Simulation summary

formula	symmetry	system	experimental value	theory	remark	result
ordered Mg0.5Hg0.5Se (10-14) surface	R3m, #160	terminated by a half-occupied layer of MgHg, with Se beneath, from the bulk band edges	-	HSE06	-	surface EA 5.34 eV
K3YF6	P21/c	-	a = 6.338, b = 6.543 Å (single crystal, single-crystal X-ray diffraction, on the paper's own axes)	HSEsol	-	cell length a 6.259 angstrom; unit-cell edge length b 6.514 angstrom; c 10.795 angstrom; angle β between lattice vectors a and c 124.24 degrees
Re3Rb2S6	C2/c, #15	-	-	r²SCAN	-	E_form -0.94 eV per atom
IrFeRbAs2	I-4m2, #119	-	-	r²SCAN	-	ρλ along the worst axis 135 ×10⁻¹⁶ Ω m²
Zn7Ru9Sb8	Fm-3m, #225	dilute-limit Sn incorporation	-	r²SCAN	it replaces Sb; with a chemical potential of -0.47 eV for the replaced atom	enthalpy of dissolution of the solute from its elemental form 0.06 eV
Li3TaO4	C2/m	-	Li3TaO4 (alloy, Fm-3m): smallest direct gap 4.95 eV (diffuse reflectance)	HSE06	-	calculated minimum direct band gap 4.417 eV
K3Pt2O6	R-3	-	-	r²SCAN	-	mean atoms-in-molecules (AIM) basin volume for K 20.1 Å3; mean atoms-in-molecules (AIM) basin volume for Pt 13.4 Å3; mean atoms-in-molecules (AIM) basin volume for O 15.4 Å3
NbO2	C2	at 600 K	-	r²SCAN	-	median heat-carrier MFP 10 nm; median group velocity of heat-carrying phonons 3.0 km/s; median relaxation time of heat-carrying phonons 3.2 ps